Simulation summary

compound  space group  system  method  remark  result  measured
YLu₂Au₃  P4/mmm  -  DFT (LDA)  -  electronic DOS in a window of about ±0.2 eV centered on the Fermi energy 0.505 states/eV per atom  -
ScAgGa  P6̄2m  -  r²SCAN+D3(BJ)  -  average volume per atom 18 Å³/atom  -
PdAg2Sn4  R-3m  -  DFT-PBEsol  without LO-TO splitting  maximum zone-center phonon frequency (no LO-TO splitting) 185 1/cm  -
KBa₂PuO₆  P2₁/c  -  r²SCAN shifted to the HSE06 gap  -  direct absorption onset at α = 1 μm⁻¹ 3.52 eV; calculated blueshift of the absorption onset from the bandgap 0.04 eV; direct absorption onset at α = 10 μm⁻¹ 3.62 eV; direct optical absorption coefficient α at λ = 589 nm 0.00 per μm; ideal solar cell efficiency η (thickness L = 0.5 μm, direct absorption) 1.2 %  -
ThFe₄Sb₁₂  Im3̄  -  DFT-r2SCAN  -  magnetic moment 0.0 Bohr magnetons per atom  -
SrGe2Te3  P-3m1  -  r²SCAN+rVV10  -  mh* (harmonic average over directions) 0.352 m_e  -
Mg₂(AsO₄)F  Cc  -  DFT-r2SCAN  signs depend on the cell's orientation  piezoelectric constant d31 -2.2 pC/N; piezoelectric constant d32 -0.2 pC/N; piezoelectric constant d33 0.9 pC/N; piezoelectric constant d35 2.2 pC/N  -
CoGa(110) (Pm3̄m) on an AgAuF₄(110) (I4/mcm) substrate  -  -  r²SCAN+rVV10  -  minimum distance across the interface d_min 1.92 Å; interfacial dipole shift -1.00 eV  -
Sc₂Ti₄Ge₃C₃  C2/c  -  DFT-r2SCAN  -  orbital-resolved DOS at EF for Sc 3d (eV⁻¹ per Sc atom) 0.42; orbital-resolved DOS at EF for Ti 3d (eV⁻¹ per Ti atom) 0.66; orbital-resolved DOS at EF for Ge 4s (eV⁻¹ per Ge atom) 0.015; orbital-resolved DOS at EF for Ge 4p (eV⁻¹ per Ge atom) 0.17; orbital-resolved DOS at EF for C 2p (eV⁻¹ per C atom) 0.042  -
CuCl(110) (F4̄3m) on top of Si(110) (Fd3̄m), coincidence cell 2  -  -  r²SCAN+rVV10  this method missed its lab check  barrier height for holes going from the film to the substrate 0.83 eV; barrier height for electrons going from the substrate to the film 0.97 eV  -
Ge₃SiO₈  R3̄  -  PET-OMat-S (machine-learned potential)  -  mean phonon thermal conductivity κph at a temperature of 300 K 11.88 W m⁻¹ K⁻¹; in-plane (⊥ c) lattice thermal conductivity at room temperature 12.22 W m⁻¹ K⁻¹; κL,c(300 K) 11.21 W m⁻¹ K⁻¹; average lattice thermal conductivity of the isotopically pure crystal at room temperature 12.20 W m⁻¹ K⁻¹  -
Sc₂TiGe  Cmcm  using the TiNb₂Ge cell parameters  DFT-r2SCAN  -  polycrystalline longitudinal sound velocity 6.686 km s⁻¹; aggregate shear-wave velocity VS 3.594 km s⁻¹; Debye temperature from elastic constants 467.6 K  -
CePdGa  Pnma  -  DFT-r2SCAN  -  Bader partial charge averaged over Ce sites 1.40 e; Bader partial charge averaged over Pd sites -1.17 e; Bader partial charge averaged over Ga sites -0.23 e  -
Mn2VO3(PO4)  Cm  -  DFT-HSE06  -  calculated bandgap 2.6 eV  -
PuSeF  P2₁/m  -  r²SCAN shifted to the HSE06 gap  -  long-wavelength refractive index 2.26; electronic dielectric constant 5.11; index of refraction at 589 nm 2.54; long-wavelength Δn 0.544; birefringence at 589 nm 0.901; direct absorption onset at α = 1 μm⁻¹ 2.33 eV  -
AgAlS₂  P3m1  (112̄0) biaxial strain, ε = +0.75%  DFT-PBEsol  -  average volume per atom 18 Å³/atom  unstrained AgAlS2 (P3m1): volume = 18.14 Å³/atom (diffraction)
MnGaF₅·2H₂O  Imma  -  r²SCAN+U  -  Vzz at the H nucleus 3.76 ×10²¹ V/m²; asymmetry parameter of the electric field gradient at H 0.15; size of the H NMR quadrupolar coupling CQ 0.260 MHz; frequency of the uppermost H NQR line 0.204 MHz  -
Cd₃SSe₂  Imm2  -  r²SCAN+SOC  -  calculated bandgap 1.1 eV  -
SrBi2ZrO6  R3  -  r²SCAN shifted to the HSE06 gap+SOC  -  long-wavelength refractive index 2.27; electronic dielectric constant 5.14; index of refraction at 589 nm 2.38; long-wavelength Δn 0.071; birefringence at 589 nm 0.093; νd 15  -
SrCaZrTiO6  F-43m  -  DFT-r2SCAN  -  mean Bader atomic volume of strontium 16.3 Å3; mean Bader atomic volume of calcium 13.3 Å3; mean Bader atomic volume of zirconium 9.5 Å3; mean Bader atomic volume of titanium 6.5 Å3; mean Bader atomic volume of oxygen 13.8 Å3  -
ThFe₄P₁₂  Im3̄  negative charge carriers (e⁻)  r²SCAN+SOC  The undoped crystal's own electrons and holes change the coefficient by 10 μV/K or more up to 10¹⁸ per cm³ at 600 K and up to 10¹⁹ at 900 K, and the second set's often at heavier doping and lower temperature too. Those values, of which some even have their sign reversed, hang on the gap, and on giving electrons and holes the same relaxation time. r2SCAN usually makes a gap too narrow. HSE06 gives these bands a gap of 1.05 eV  largest ratio of power factor to scattering time at room temperature 29 ×10¹⁰ W/(m K² s); largest ratio of power factor to scattering time at 600 K 56 ×10¹⁰ W/(m K² s); largest ratio of power factor to scattering time at 900 K 70 ×10¹⁰ W/(m K² s)  -
Mg₂CdZnO₄  I4̄2m  -  DFT-r2SCAN  -  size of the O NMR quadrupolar coupling CQ 1.86 MHz; frequency of the uppermost O NQR line 0.522 MHz  -
MgIn₄  P4/mmm  -  DFT-r2SCAN  -  mean Bader atomic volume of magnesium 8.5 Å3; mean Bader atomic volume of indium 28.7 Å3  -
Cu₄SiP₈  I4₁/a  Ge on the P site, 16f site at (0.15, 0.48, 0.1), most favorable growth conditions for the defect  r²SCAN with HSE06 band edges  -  defect formation energy at mid-gap 0.42 eV  -